First-principles data

PBEsol+DMFT predicts that MoNbTe4 [P-3m1] (ε_biax = -1% in the (0001) plane) has a Sommerfeld coefficient γ of 10.302 mJ/(mol K²). PBEsol+DMFT predicts that Cu3Au-type Pt3V has a Sommerfeld coefficient γ of 40.52 mJ/(mol K²). PBEsol+DMFT predicts that Al2Ni5Cu [I4/mmm] has a Sommerfeld coefficient γ of 20.616 mJ/(mol K²). PBEsol+DMFT predicts that W2NbHfSi2 [Amm2] has a Sommerfeld coefficient γ of 5.676 mJ/(mol K²). PBEsol+DMFT predicts that TiCr3C2N2 [C2/m] has a Sommerfeld coefficient γ of 10.128 mJ/(mol K²). PBEsol+DMFT gives V3Zn2 [I4/mmm] (+1.5% uniaxial strain along [110]) a Sommerfeld coefficient γ of 12.390 mJ/(mol K²). PBEsol+DMFT predicts that titanium diselenide (TiSe2) [P6_3/mmc] has a Sommerfeld coefficient γ of 1.485 mJ/(mol K²). PBEsol+DMFT predicts that Ga5Co2Ru3 [R-3m] has a Sommerfeld coefficient γ of 13.32 mJ/(mol K²). PBEsol+DMFT predicts that IrTiGe [F-43m] has a Sommerfeld coefficient γ of 12.855 mJ/(mol K²). PBEsol+DMFT predicts that InCoSc3 [P6_3/mmc] (-2.4% strain applied along the [1-100] axis) has a Sommerfeld coefficient γ of 12.660 mJ/(mol K²). PBEsol+DMFT gives the Ga2Ti6As (10-10) surface [P-62m] (18.1-Å-thick slab) a Sommerfeld coefficient γ of 28.521 mJ/(mol K²). PBEsol+DMFT gives AlRh7 [Fm-3m] a Sommerfeld coefficient γ of 23.328 mJ/(mol K²). PBEsol+DMFT predicts that vanadium disulfide (VS2) [R-3m] (ε_biax = -1.6% in the (0001) plane) has a Sommerfeld coefficient γ of 7.095 mJ/(mol K²). PBEsol+DMFT gives the (111) surface of RhIn2 [Fm-3m] (3.6 Å film) a Sommerfeld coefficient γ of 5.055 mJ/(mol K²). PBEsol+DMFT gives La2Ni4Al3Si [P-4m2] (on the lattice of La2Pd4Al3Si) a Sommerfeld coefficient γ of 21.68 mJ/(mol K²). PBEsol+DMFT predicts that A15 Nb3Sn [Pm-3n] has a Sommerfeld coefficient γ of 21.684 mJ/(mol K²). When it is measured, the Sommerfeld coefficient is 54.8 mJ/(mol K²) (below 22 K, by relaxation calorimetry, on a polycrystal).